Q: What does OFR2 give for Ti2NbPd (space group Cmmm)?
A: The cell volume per atom is 16.1 Å³/atom.

Q: What does r2SCAN meta-GGA give for Al16 Pt3 Sc4 (space group P4/mmm, #123)?
A: The cell volume per atom is 17.3 Å³/atom.

Q: What does DFT (PBEsol) give for Al4 Ni1 Rh1 Ru2 (space group Pmm2, #25) (uniaxial strain ∥ [100]: -1%)?
A: The cell volume per atom is 12.8 Å³/atom.

Task: estimate the r2SCAN+rVV10 result for Bi2 Cs2 In1 Na1 (space group Ibam, #72).
Answer: cell volume per atom 40.5 Å³/atom

Task: estimate the MACE-MPA-0 (machine-learned potential) result for ordered In2.5Ga0.5AlNP3 (space group Cm, #8) (uniaxial strain ∥ [001]: +1%).
Answer: cell volume per atom 21.6 Å³/atom

Task: estimate the HSE06 hybrid DFT result for ordered Sc1.5In0.5YN3 (space group Pmmm, #47).
Answer: cell volume per atom 12.7 Å³/atom

Task: estimate the r2SCAN+rVV10 result for Ag1 Rb2 Te4 V1 (space group Fddd, #70).
Answer: cell volume per atom 35.7 Å³/atom

Q: What does PBE0 give for ScAlO3 perovskite (space group Pnma, #62)?
A: The cell volume per atom is 9.2 Å³/atom.
In the lab, it shows a volume of 9.30 Å³/atom (293 K, diffraction).